{"compound": "indium beta-alumina (Al₁₁InO₁₇)", "method": "DFT-r2SCAN", "frequency of the strongest IR mode [cm^-1]": 600, "intensity of the strongest IR band [km/mol]": 3259, "sum of infrared (IR) band intensities [km/mol]": 21909, "largest ωLO among the polar modes [cm^-1]": 1043}
{"compound": "SrLa3Rh8", "space_group": "R3m", "method": "DFT-r2SCAN", "volume-normalized absorption cross section of a small nanosphere in water (400–700 nm) [μm²/μm³]": 15, "volume-normalized absorption cross section of a small nanosphere in water (700–1350 nm) [μm²/μm³]": 3.2}
{"compound": "B1 KF(100)/orthorhombic Bi₂GeO₅(100)", "method": "r2SCAN+rVV10 with HSE06 band edges", "VBM of the film relative to the substrate [eV]": -2.40, "CBM of the film relative to the substrate [eV]": 2.47}
{"compound": "monoclinic C₄H₈ClCuOS", "space_group": "P2₁/c, no. 14", "method": "r2SCAN+rVV10", "energy above hull (E_hull) [meV atom⁻¹]": 141, "atomisation energy per atom [eV atom⁻¹]": 4.10, "ρ [g cm⁻³]": 2.13}
{"compound": "Ba3Sr2CaTe6", "space_group": "C2/m", "method": "r2SCAN+rVV10", "Ca quadrupolar coupling constant CQ (absolute value) [MHz]": 0.268, "highest nuclear quadrupole resonance frequency of calcium [MHz]": 0.057}
{"compound": "cubic PtBiS", "space_group": "P2₁3, no. 198", "method": "DFT-r2SCAN", "Bi 6s orbital occupancy per atom": 1.9, "DOS-weighted average of E − EF over occupied Bi 6s states [eV]": -11.28, "Bi 6p orbital occupancy per atom": 2.8, "DOS-weighted average of E − EF over occupied Bi 6p states [eV]": -4.07, "Pt 5d orbital occupancy per atom": 8.9, "DOS-weighted average of E − EF over occupied Pt 5d states [eV]": -3.65}
{"compound": "WMoSi4", "space_group": "P4/mmm", "method": "DFT-r2SCAN", "shear modulus [GPa]": 203, "E [GPa]": 469}
{"compound": "orthorhombic Al₄CO₄ (aluminium tetraoxycarbide)", "space_group": "Cmc2₁, no. 36", "method": "DFT-r2SCAN", "gravimetric heat capacity (T = 300 K) [J/g·K]": 0.776}
{"compound": "TiGaAl", "space_group": "I41/amd", "method": "DFT-r2SCAN", "Ti 3d orbital occupancy per atom": 3.1, "DOS-weighted average of E − EF over occupied Ti 3d states [eV]": -1.86, "Ga 4s orbital occupancy per atom": 1.0, "DOS-weighted average of E − EF over occupied Ga 4s states [eV]": -7.13, "Ga 4p orbital occupancy per atom": 2.3, "DOS-weighted average of E − EF over occupied Ga 4p states [eV]": -3.71}
{"compound": "orthorhombic Y₂La₂GePTe₂", "space_group": "Cmm2, no. 35", "system": "2 + 2 superlattice", "method": "DFT-PBEsol", "DOS within ~0.4 eV of EF [states/eV per atom]": 0.349}
{"compound": "monoclinic Bi₃LaSr₃", "space_group": "C2, no. 5", "method": "r2SCAN+rVV10", "aa component of the lattice thermal conductivity tensor at room temperature (BTE with r2SCAN force constants) [W m⁻¹ K⁻¹]": 1.27, "lattice contribution to the thermal conductivity along b at room temperature (Boltzmann transport, r2SCAN meta-GGA) [W m⁻¹ K⁻¹]": 1.19, "c-axis phonon thermal conductivity κph at room temperature (Boltzmann transport equation, r²SCAN meta-GGA) [W m⁻¹ K⁻¹]": 1.26, "mean free path above which phonons carry half of the heat at room temperature (Boltzmann transport, r²SCAN) [nm]": 23.2, "average lattice thermal conductivity κL at room temperature without isotope scattering (Boltzmann transport equation, r2SCAN) [W m⁻¹ K⁻¹]": 1.23, "four-phonon contribution to the total scattering rate of heat-carrying phonons at room temperature (BTE, r2SCAN) [%]": 6.4}
{"compound": "rhombohedral Ti₇Ca₂O₁₆", "space_group": "R3̄, no. 148", "method": "DFT-r2SCAN", "calcium electric field gradient (Vzz) [×10²¹ V/m²]": -1.61, "(Vxx − Vyy)/Vzz at the Ca site": 0.00, "Ca quadrupolar coupling constant CQ (absolute value) [MHz]": 1.58, "highest nuclear quadrupole resonance frequency of calcium [MHz]": 0.340}
{"compound": "tetragonal WNi₂Se₄", "space_group": "I4̄2m, no. 121", "method": "r2SCAN+rVV10", "density of states at the Fermi energy including spin-orbit interaction [per eV per atom]": 0.57}
{"compound": "tetragonal Pt₂HfMg", "space_group": "P4/mmm, no. 123", "method": "DFT-r2SCAN", "volume-normalized absorption cross section of a small nanosphere in water (400–700 nm) [μm²/μm³]": 27, "volume-normalized absorption cross section of a small nanosphere in water (700–1350 nm) [μm²/μm³]": 5.6}
{"compound": "monoclinic SrGeO₃(101̄)/orthorhombic Ag₃PS₄(010)", "method": "r2SCAN+rVV10 with HSE06 band edges", "VBM of the film relative to the substrate [eV]": -2.21, "CBM of the film relative to the substrate [eV]": 0.762}
{"compound": "monoclinic Co₃Ho₂Si₅", "space_group": "C2/c, no. 15", "method": "DFT-r2SCAN", "C11 [GPa]": 288, "C12 [GPa]": 115, "C13 [GPa]": 70.0, "C22 [GPa]": 261, "C23 [GPa]": 94.6, "C33 [GPa]": 259}
{"compound": "tetragonal Al₃GaZn₄Ca₂", "space_group": "P4̄m2, no. 115", "method": "DFT-r2SCAN", "unscreened free-carrier plasma energy ħω_p [eV]": 6.21, "smallest eigenvalue of the unscreened plasma frequency tensor [eV]": 5.92, "lowest plasmon frequency [eV]": 13.03, "αs (opaque sample) [%]": 37, "T_vis of a 10 nm film [%]": 21, "spectral width of the hyperbolic regime [eV]": 0.00}
{"compound": "orthorhombic MgSe (magnesium selenide)", "space_group": "Cmc2₁, no. 36", "method": "AFQMC", "atomisation energy per atom [eV atom⁻¹]": 3.595, "measured": "MgSe (phase not stated): cohesive energy = 662 kJ/mol (heats of formation)"}
{"compound": "hexagonal InHf₂N", "space_group": "P6₃/mmc, no. 194", "method": "DFT-r2SCAN", "volume-normalized absorption cross section of a small nanosphere in water (400–700 nm) [μm²/μm³]": 13, "volume-normalized absorption cross section of a small nanosphere in water (700–1350 nm) [μm²/μm³]": 5.1}
{"compound": "orthorhombic MgCaSrP₂", "space_group": "Cmc2₁, no. 36", "method": "r2SCAN+rVV10", "Sr rms displacement from equilibrium along a, ⟨u_a²⟩^(1/2), at 298 K [Å]": 0.095, "rms displacement u_rms of Sr along [010] at T = 298 K [Å]": 0.093, "rms displacement of Sr along c at 298 K [Å]": 0.130, "Ca rms displacement from equilibrium along a, ⟨u_a²⟩^(1/2), at 298 K [Å]": 0.092, "rms displacement u_rms of Ca along [010] at T = 298 K [Å]": 0.108, "rms displacement of Ca along c at 298 K [Å]": 0.087}
{"compound": "Zr₆₇Mo₂₃Si₁₀ metallic glass", "method": "DFT-r2SCAN", "remark": "a learned potential made the glass", "mass density [g cm⁻³]": 6.972, "average coordination number": 12.377, "mean nearest-neighbour bond distance [Å]": 3.091, "formation energy [eV atom⁻¹]": -0.056}
{"compound": "hexagonal Ir₃YSi₂", "space_group": "P6/mmm, no. 191", "method": "DFT-r2SCAN", "ωp [eV]": 5.47, "rms Fermi velocity ⟨v_F²⟩^(1/2) [×10⁵ m/s]": 8.02, "product of resistivity and mean free path [×10⁻¹⁶ Ω m²]": 14.5, "minimum plasma frequency [eV]": 3.43, "ωp,max [eV]": 8.14, "electrical resistivity times electron mean free path (ρ·λ) for transport along the best axis [×10⁻¹⁶ Ω m²]": 7.40}
{"compound": "tetragonal HgCs₂Se₂", "space_group": "I4/mmm, no. 139", "method": "sX-LDA", "calculated minimum direct energy gap [eV]": 2.168, "measured": "HgCs2Se2 (Pbam): optical gap = 3.0 eV (at an unstated temperature, by diffuse reflectance, on a powder)"}
{"compound": "CsCu2ICl2", "space_group": "P21/m", "method": "r2SCAN+rVV10", "CBM effective mass [m0]": 0.43}